cubic ordered Zn$_{0.25}$Cd$_{0.75}$S (space group #215) by DFT-PBEsol → VRH shear modulus G 20.59 GPa, E$_{VRH}$ 55.91 GPa, maximum zone-centre phonon frequency ω$_{max}$ of the modelled cell 297.8 cm-1, mixing energy relative to ZnS and CdS in the F-43m structure 9.934 meV/atom, Poisson's ratio (Voigt–Reuss–Hill average) 0.357, longitudinal acoustic velocity (polycrystalline average) 4.428 km/s
CuAu-ordered GaAlN2 (space group P-4m2), -0.5% biaxial strain in the (001) plane by DFT-PBEsol → lattice parameter a 3.127 Å, c-axis lattice parameter 4.450 Å, ρ$_{calc}$ 4.758 g/cc, avg. NN distance r$_{NN}$ 1.906 Å, minimum first-shell coordination distance d$_{min}$ of Ga 1.946 Å, d$_{max}$ from Ga to its first coordination shell 1.946 Å
rhombohedral Sr$_{2}$PH (space group #166) by GW (G₀W₀@r²SCAN) → calculated band gap 2.45 eV
rhombohedral MnScO$_{3}$ (space group #160) by r²SCAN+U+rVV10 → formation energy -2.94 eV/atom
rhombohedral TiNbC (space group #160) by DFT-PBEsol → wavenumber of the lowest-lying optical phonon at the Brillouin zone centre (negative if imaginary) 219.8 cm-1
trigonal Co$_{4}$Sb$_{2}$O$_{7}$ (space group #156) by r²SCAN+U → E(lowest non-FM order) − E(FM) -35 meV per magnetic atom
Au2SO4 (space group Ccce) by r²SCAN+D4 → formation energy -0.67 eV/atom
hexagonal YGa$_{2}$ (space group #191), +3.6% biaxial (0001) strain at constant perpendicular cell length by DFT-PBEsol → wavenumber of the lowest-lying optical phonon at the Brillouin zone centre (negative if imaginary) 21.90 cm-1
Sr2FeO4 (space group Cmce), double counting: following, kelvin: 600 by PBEsol+DMFT at 600 K, paramagnetic → DMFT band gap in the paramagnetic phase 0.0 eV, max. long-lived local moment m$_{z}$ (DMFT, PM phase) 3.8 μ_B, largest instantaneous local magnetic moment along one axis from DMFT 3.92 μ_B
trigonal Ba$_{2}$H$_{3}$I (space group #164) by r²SCAN+rVV10 (remark: without LO-TO splitting) → highest-frequency Γ mode without LO–TO splitting 888 cm-1
beta-Li$_{3}$Sb, +1.6% biaxial (001) strain at constant perpendicular cell length by HSE06@PBE → calculated minimum direct band gap 2.835 eV; vs experiment: Li3Sb (Fm-3m): smallest direct gap = 3.1 eV (film, optical)
tetragonal Ti$_{2}$GeO$_{6}$ (space group #136) by DD-r²SCANH with spin-orbit coupling → DD-r²SCANH E$_{g}$(min. direct) − E$_{g}$(fundamental) 0.00 eV
tetragonal AcOsN$_{2}$ (space group #123) by DFT-r2SCAN → intrinsic resistivity at 300 K 11.0 μΩ-cm
tetragonal NaRaF$_{3}$ (space group #127) by DFT-r2SCAN → high-frequency relative permittivity 2.38
WMoSe4 (space group P-6m2), neutral Mo-on-W antisite, 24-atom cell, from the pure elements by PBE+rVV10L (remark: doubtful: it includes the strain energy of another functional's geometry) → E$_{f}$ -0.41 eV
rhombohedral CeNi$_{3}$Te$_{6}$ (space group #148) by DFT-r2SCAN → site magnetic moment (max.) 1.05 μ_B, net magnetization 0.00 T, absolute DOS spin polarization at E$_{F}$ 0.0 %, E(lowest non-FM order) − E(FM) -11 meV per magnetic atom
orthorhombic NaNbO$_{3}$ (space group #33) by DFT-r2SCAN → ρ$_{calc}$ 4.60 g/cc, energy above the convex hull of competing phases -48 meV/atom, E$_{coh}$ 5.95 eV/atom; vs experiment: NaNbO3 (lueshite, Pbcm): density = 4.44 g/cm³
NaSrAlWO6 (space group F-43m) by the Bethe-Salpeter equation (on r²SCAN's bands) → S$_{1}$ exciton binding energy (BSE) 1.015 eV, ΔE$_{ST}$ 285.9 meV
CaC2-type LuC$_{2}$ (space group #139) by DFT-r2SCAN → ρ$_{calc}$ 8.67 g/cc, energy above the convex hull of competing phases 102 meV/atom, E$_{coh}$ 6.83 eV/atom, total DOS at the Fermi energy 0.22 per eV per atom; vs experiment: density = 8.73 g/cm³
rhombohedral ordered NiTe$_{0.25}$S$_{1.75}$ (space group #146) by DFT-r2SCAN → site magnetic moment (max.) 1.33 μ_B, net magnetization 0.00 T, E(lowest non-FM order) − E(FM) -95 meV per magnetic atom
monoclinic CsCu$_{2}$IBr$_{2}$ (space group #6) by r²SCAN+rVV10 → ρ$_{calc}$ 5.07 g/cc, E$_{coh}$ 3.13 eV/atom
LiICl2 (space group R-3m) by r²SCAN+D4 → net magnetic moment μ 0.00 μB per atom
orthorhombic NaLaGe (space group #62) by DFT-r2SCAN → cell volume per atom 27.2 Å³ per atom
trigonal NaCoSe$_{2}$ (space group #164) by DFT-r2SCAN (remark: without LO-TO splitting) → highest-frequency Γ mode without LO–TO splitting 276 cm-1
tetragonal YAgSb$_{2}$ (space group #129) by PBE+SOC → calculated band gap 0.00 eV
Ca incorporated in a layer of Ga$_{21}$In$_{15}$N$_{36}$ 700 nm thick with a dopant density of 1e17 per cm³ by VASP (PBE+U) → trap level above the valence band edge 0.4558 eV, open-circuit voltage (V$_{OC}$) 1.49 V, solar cell efficiency 20.3 %
cubic V$_{3}$Fe$_{3}$C (space group #227) by DFT-r2SCAN → site magnetic moment (max.) 2.50 μ_B, net magnetization 0.67 T, absolute DOS spin polarization at E$_{F}$ 6 %, E(lowest non-FM order) − E(FM) 90 meV per magnetic atom
tetragonal TlGe$_{2}$I$_{5}$ (space group #140) by DFT-r2SCAN → formation energy -0.37 eV/atom
monoclinic V$_{4}$C$_{3}$ (space group #15) by DFT-r2SCAN → cell volume per atom 10.0 Å³ per atom
monoclinic Li$_{2}$AuP (space group #15) by HSEsol → cell volume per atom 17.6 Å³ per atom
B2 CoAl (space group #221) by optB86b-vdW (remark: without LO-TO splitting) → highest-frequency Γ mode without LO–TO splitting 333 cm-1
LiScS2 (space group R-3m) by optB88-vdW → hole effective mass (harmonic mean over directions) 0.517 m0